Simulation summary

Q: What does r2SCAN give for the hafnium indium sulfide Hf<sub>6</sub>In<sub>2</sub>S (Fm-3m)?
A: The shear elastic modulus is 52.3 GPa, the modulus of elasticity is 136 GPa, the transverse contraction ratio is 0.30, the theoretical density is 11.4 g/cc, the bulk modulus −V(∂P/∂V) is 114 GPa and the universal elastic anisotropy index is 0.11.

Task: estimate the r2SCAN result for Al<sub>2</sub>Co<sub>3</sub>RhNi<sub>2</sub> intermetallic (Fmmm) (remark: doubtful: the cell isn't fully relaxed).
Answer: net spin moment 0.8 μB per atom

Q: What does r2SCAN+rVV10 give for Sr2CeTaO6 (C2/m) (remark: the magnetic order is undecided)?
A: The net spin moment is 0.1 μB per atom.

Task: estimate the r2SCAN+rVV10 with HSE06 band edges result for Pnma BaBr2(100) on R-3c AlF3(01-12).
Answer: valence band offset ΔE<sub>v</sub> (positive if lower in AlF<sub>3</sub>) 3.98 eV and conduction band offset ΔE<sub>c</sub> (positive if lower in AlF<sub>3</sub>) -1.57 eV

Task: estimate the HSE06 result for BeAs2 (C2/c).
Answer: theoretical direct band gap 1.01 eV and theoretical E<sub>gap</sub> with SO coupling 0.93 eV

Task: estimate the optB88-vdW result for W<sub>3</sub>SiC (Cmcm).
Answer: DOS near E<sub>F</sub> (about ±0.2 eV) 0.667 states/eV per atom

Q: What does HSE06 give for C on P's site in chalcopyrite CdGeP2 (I-42d)?
A: The (0/-) defect level above the top of the valence band is 0.02 eV and the (0/-) defect level below the bottom of the conduction band is 1.65 eV.

Task: estimate the r2SCAN result for Sr<sub>2</sub>MgAg<sub>2</sub> intermetallic (P4/mbm).
Answer: N(E<sub>F</sub>) 0.63 per eV per atom

Q: What does r2SCAN give for Ba2LaF6 (Immm)?
A: The barium phonon band centre is 101 1/cm, the lanthanum phonon band centre is 127 1/cm and the fluorine phonon band centre is 221 1/cm.

Q: What does HSE06+SOC give for electrons in lithium beryllium hydride Li<sub>2</sub>BeH<sub>4</sub> (P2<sub>1</sub>/c)?
A: The Seebeck coefficient at 300 K and a carrier concentration of 1e+18 cm⁻³ is -450 μV/K, the Seebeck coefficient at 300 K and a carrier concentration of 1e+19 cm⁻³ is -257 μV/K, the Seebeck coefficient at 300 K and a carrier concentration of 1e+20 cm⁻³ is -98 μV/K and the Seebeck coefficient at 300 K and a carrier concentration of 1e+21 cm⁻³ is -24 μV/K.

Q: What does r2SCAN+rVV10 give for the vanadium arsenide VAs (P6<sub>3</sub>/mmc)?
A: The cell volume per atom is 16 Å³/atom.

Task: estimate the PET-MAD-S 1.6 (machine-learned potential) result for the lead cadmium tin sulfide Pb<sub>2</sub>CdSn<sub>2</sub>S<sub>5</sub> (R-3m).
Answer: cell volume per atom 25 Å³/atom

Q: What does r2SCAN give for MnSn (P63/mmc)?
A: The magnitude of the spin contribution to the manganese magnetic moment in the presence of SOC is 3.61 μ_B, the magnitude of the spin contribution to the tin magnetic moment in the presence of SOC is 0.22 μ_B and the net spin moment with SOC is 3.26 μB per formula unit.

Task: estimate the WC result for a Se atom occupying a Br lattice site in KHBr<sub>2</sub> (I4/mcm) (1 in every 16 substituted).
Answer: total spin magnetic moment of the cell 1 μ_B and largest on-site spin moment 0.663 μ_B

Q: What does r2SCAN give for the potassium rhenium oxide KReO<sub>4</sub> (I4<sub>1</sub>/a)?
A: The band gap pressure coefficient is -39.9 meV/GPa, the theoretical slope of E<sub>g</sub> versus the natural logarithm of volume is 1.03 eV, the theoretical a<sub>V</sub> (lowest direct gap) is 1.03 eV and the bulk modulus −V(∂P/∂V) is 25.8 GPa.
Experiment gives KReO4 (I41/a) a bulk modulus of 18 GPa.

Q: What does r2SCAN+rVV10 give for C<sub>22</sub>H<sub>16</sub>N<sub>2</sub>O<sub>8</sub> (P-1)?
A: The convex hull distance ΔE<sub>hull</sub> is 208 meV/atom, the atomization energy per atom is 5.33 eV/atom and the theoretical density is 1.62 g/cc.

Q: What does r2SCAN+U+rVV10 give for Sr<sub>2</sub>CuO<sub>2</sub>Br<sub>2</sub> (I4/mmm)?
A: The cell volume per atom is 19 Å³/atom.
When it is measured, the volume is 19.50 Å³/atom (diffraction).

Q: What does r2SCAN give for NiAgBi<sub>2</sub> intermetallic (P-3m1)?
A: The shortest Ni–Bi bond length is 2.74 angstrom and the shortest Ni–Ag bond length is 2.82 angstrom.

Q: What does r2SCAN give for Au4In (Imma)?
A: The N(E<sub>F</sub>) is 0.26 per eV per atom.

Q: What does r2SCAN give for GeSi (P-3m1)?
A: The bulk modulus divided by modulus of rigidity is 1.35, the longitudinal sound velocity v<sub>L</sub> is 6.54 km/s, the v<sub>t</sub> is 3.99 km/s, the average sound velocity is 4.41 km/s, the Debye temperature T<sub>D</sub> is 473 K and the minimum lattice thermal conductivity is 1.0 W m⁻¹ K⁻¹.

Task: estimate the r2SCAN+U shifted to the HSE06 gap result for VPO<sub>4</sub> (Pnma).
Answer: refractive index for 589 nm light polarised parallel to the a-axis 1.85, refractive index at 589 nm for light polarized along b 1.78 and n<sub>c</sub>(589 nm) 1.86

Task: estimate the r2SCAN result for the lanthanum tin hydride LaSnH (Cmcm).
Answer: cell volume per atom 21 Å³/atom

Q: What does r2SCAN give for Ca2RhCuN (P4/mmm)?
A: The unscreened free-carrier plasma energy ħω_p is 4.64 eV, the smallest principal value of unscreened ħω_p is 2.67 eV, the lowest bulk plasmon energy is 11.16 eV, the quasi-static Q<sub>LSPR</sub> (−ε<sub>1</sub>/ε<sub>2</sub>) at 633 nm is 0.26, the α<sub>s</sub> (opaque sample) is 41 % and the visible light transmittance of a 10 nm film is 33 %.

Q: What does r2SCAN give for the barium yttrium manganese sulfide BaYMnS<sub>4</sub> (P2<sub>1</sub>/m)?
A: The lattice parameter a is 6.624 angstrom, the unit-cell edge length b is 6.291 angstrom and the c-axis length is 8.560 angstrom.